RPBE gives Nb5Al3B (P63/mcm) (compare: mixture) a volume V from the Hammer–Hansen–Nørskov functional (RPBE) of 16.26 Å^3/atom and a RPBE formation energy of -0.415 eV per atom.

RPBE gives lead hafnate (R3c) (compare: mixture) a volume V from the Hammer–Hansen–Nørskov functional (RPBE) of 15.13 Å^3/atom and a RPBE formation energy of -2.356 eV per atom. Measurements on PbHfO3 (Pbam) find a volume of 13.97 Å³/atom (diffraction).

RPBE predicts that WB3P5 (P6_3mc) (compare: mixture) has a volume V from the Hammer–Hansen–Nørskov functional (RPBE) of 13.53 Å^3/atom and a RPBE formation energy of -0.351 eV per atom.

RPBE gives NiH (Fm-3m) (compare: elements) a volume V from the Hammer–Hansen–Nørskov functional (RPBE) of 6.61 Å^3/atom and a RPBE formation energy of 0.047 eV per atom. When it is measured, the formation enthalpy is -4.4 kJ/mol.